Compound	Space group	Case	Method	Remark	Result	measured
copper metaborate CuB2O4	-	-	r²SCAN	-	mean Bader basin volume (Cu) 12.0 Å³; mean Bader basin volume (B) 1.1 Å³; mean Bader basin volume (O) 11.7 Å³	-
tetragonal PrSF(001)/orthorhombic BaTiO3(100) interface	-	-	r²SCAN+rVV10 with HSE06 band edges	4f levels left out	valence offset (film less substrate) 0.332 eV; conduction offset (film less substrate) -1.11 eV	-
Rb6PbF12	R-3	-	r²SCAN	-	mean Bader charge (Rb) 0.91 e; mean Bader charge (Pb) 2.48 e; mean Bader charge (F) -0.66 e	-
ordered Ba0.5Sr0.5Sn3	R-3m	-	r²SCAN	-	plasma frequency 3.50 eV; rms Fermi velocity 5.44 ×10⁵ m/s; resistivity times mean free path 24.5 ×10⁻¹⁶ Ω m²; lowest plasma frequency 2.90 eV; highest plasma frequency 4.46 eV; resistivity times mean free path along best axis 17.7 ×10⁻¹⁶ Ω m²	-
aluminum vanadium molybdenum oxide (AlVMoO7)	Pnma	temp. 300 K	r²SCAN	-	median speed (heat carriers along the worst direction) 1.5 km/s; median lifetime (heat carriers along the worst direction) 3.3 ps	-
lithium yttrium sulfide (LiYS2)	R-3m	-	r²SCAN	-	electron Frohlich coupling 1.74; electron polaron binding 78 meV; electron polaron mass 0.70 m_e; hole Frohlich coupling 2.56; hole polaron binding 117 meV; hole polaron mass 2.0 m_e	-
chromium rhodium selenide (CrRh2Se4)	C2/m	-	r²SCAN	-	elastic constant (C11) 116 GPa; elastic constant (C12) 47.3 GPa; elastic constant (C13) 43.7 GPa; elastic constant (C22) 151 GPa; elastic constant (C23) 73.0 GPa; elastic constant (C33) 124 GPa	-
cesium lead chloride (Cs4PbCl6)	R-3c	-	r²SCAN+rVV10	-	field gradient Vzz (Pb) -1.05 ×10²¹ V/m²; field gradient's asymmetry (Pb) 0.00; field gradient Vzz (Cl) 4.50 ×10²¹ V/m²; field gradient's asymmetry (Cl) 0.23; quadrupole coupling size (Cl) 8.88 MHz; highest NQR line (Cl) 4.48 MHz	-
PtAlF6	C2/m	on the lattice of PtInF6	r²SCAN+rVV10	-	lowest optical phonon at the zone centre (negative if imaginary) 101.5 cm⁻¹	-
Hf-Ru-Rh compound Hf6RuRh5	Cmmm	-	r²SCAN	-	states at the Fermi level 0.83 per eV per atom	-
NiSc2SnO6	R3	-	r²SCAN+U	-	formation energy -2.75 eV/atom	-
Ba3B2N4	P212121	n-type conduction	r²SCAN + SOC	-	highest power factor over relaxation time (300 K) 5.6 ×10¹⁰ W/(m K² s); highest power factor over relaxation time (600 K) 12 ×10¹⁰ W/(m K² s); highest power factor over relaxation time (900 K) 17 ×10¹⁰ W/(m K² s)	-
ordered NiSb0.75As0.25	P-6m2	-	r²SCAN	-	plasma frequency 5.75 eV; rms Fermi velocity 6.71 ×10⁵ m/s; resistivity times mean free path 10.9 ×10⁻¹⁶ Ω m²; lowest plasma frequency 4.71 eV; highest plasma frequency 6.20 eV; resistivity times mean free path along best axis 9.47 ×10⁻¹⁶ Ω m²	-
Y-Fe-Ru compound Y2Fe3Ru	R-3m	-	GGA-PBEsol	-	shear modulus 48 GPa; Young's modulus 129 GPa	-
C12H6CdF2N2O4	C2/c	-	r²SCAN+rVV10	-	electron effective mass 2.90 m_e	-
zircon-type VLuO4	I41/amd	(001) biaxial strain, ε = +2.4%	SevenNet-0+D3(BJ) (machine-learned potential)	without LO-TO splitting	highest zone-center phonon 861 cm-1	unstrained VLuO4 (I41/amd): highest zone-centre phonon = 899 cm⁻¹ (Raman)
C4H12CuN10O2	P21/c	-	r²SCAN+rVV10	-	other spins edge below the valence band top 0.27 eV; other spins edge above the conduction band bottom 2.01 eV	-
Fm-3m NbC(100) on P63/mmc InGaO3(10-10)	-	-	r²SCAN+rVV10	this method failed a lab check: work of separation	work of separation 1.29 J/m²	-
manganese chromium tin oxide (Mn3Cr3Sn2O16)	Cm	-	r²SCAN+U	-	bulk modulus 142 GPa	-
NaRa3PdO6	R-3c	-	r²SCAN	-	calculated band gap 0.00 eV	-
potassium lead neptunium oxide (KPb2NpO6)	C2/m	237Np Mössbauer parameters	r²SCAN	-	isomer shift against NpAl2 (Np) -81 mm/s; quadrupole coupling (Np) 175.39 mm/s; field gradient Vzz (Np) 89.6 ×10²¹ V/m²; field gradient's asymmetry (Np) 0.53	-
La-Pt-Ag compound La3Pt8Ag	R3m	-	r²SCAN	-	nearest neighbours (Pt–Pt) 2.71 Å; nearest neighbours (La–Pt) 3.06 Å; nearest neighbours (Pt–Ag) 3.08 Å	-
Sc3PtC4	Immm	-	r²SCAN	-	unscreened plasma energy of free electrons 2.83 eV; least unscreened plasma energy over polarisations 1.53 eV; lowest plasmon 12.62 eV; sunlight absorbed by an opaque piece 55 %; daylight through a 10 nm film 29 %; width of hyperbolic range 0.16 eV	-
ScAs contact to CdZnTe2(001)	-	-	r²SCAN	-	interface energy 0.23 J/m²	-